Calculated properties

| crystal | symmetry | functional | result | observed |
|---|---|---|---|---|
| Pt2ZrAl | Pnma | r²SCAN | unscreened plasma energy of free electrons 2.14 eV; least unscreened plasma energy over polarisations 1.98 eV; lowest plasmon 15.32 eV; sunlight absorbed by an opaque piece 47 %; daylight through a 10 nm film 22 %; width of hyperbolic range 0.00 eV | - |
| Al3Ga2N5 | #12 | HISS | calculated widest gap near the Fermi level 4.542 eV; calculated gap between filled and empty levels 4.542 eV | Al3Ga2N5 (alloy, P63mc): band gap 5.0 eV (film, 10 K, band-edge photoluminescence peak) |
| C14H13BN6ORuS | #2 | r²SCAN+rVV10 | nearest neighbours (C–H) 1.08 Å; nearest neighbours (C–O) 1.16 Å; nearest neighbours (B–H) 1.20 Å; nearest neighbours (C–N) 1.34 Å; nearest neighbours (C–C) 1.36 Å; nearest neighbours (C–S) 1.74 Å | - |
| InBa5 | #12 | r²SCAN | log moment slope with log volume 0.15; hydrostatic bulk modulus 9.7 GPa | - |
| CePt2In | P63/mmc | r²SCAN | electrons per atom (filled shells, Ce 5d) 2.2; band centre from the Fermi level (filled shells, Ce 5d) -2.90 eV; electrons per atom (filled shells, Ce 4f) 1.1; band centre from the Fermi level (filled shells, Ce 4f) -0.50 eV; electrons per atom (filled shells, Pt 5d) 9.0; band centre from the Fermi level (filled shells, Pt 5d) -3.23 eV | - |
| SrPdP6 | C2/m | r²SCAN | elastic constant (C11) 45.1 GPa; elastic constant (C12) 41.8 GPa; elastic constant (C13) 31.8 GPa; elastic constant (C22) 119 GPa; elastic constant (C23) 58.8 GPa; elastic constant (C33) 99.5 GPa | - |
| Ga2Zr5Sb2 | #64 | r²SCAN | mean interband ε2 from 800 to 2500 nm 27 | - |
| C4H14F2N2O10P2U2 | #2 | r²SCAN+rVV10 | vibrational free energy (50 K) 183 meV/atom; vibrational free energy (100 K) 181 meV/atom; vibrational free energy (200 K) 174 meV/atom; vibrational free energy (298 K) 162 meV/atom; vibrational free energy (600 K) 104 meV/atom; vibrational free energy (1000 K) -13 meV/atom | - |